First-principles data

HSE06 hybrid DFT gives tetragonal AgF2 (I4/mcm, #140) a computed bandgap energy of 1.00 eV. Experimentally, AgF2 (alpha-AgF2, Pbca) has a band gap of 2.2 eV (ceramic, spectroscopic ellipsometry).
HSE06 hybrid DFT predicts that hexagonal LiTaO2 (P6_3/mmc, #194) has a computed bandgap energy of 2.72 eV.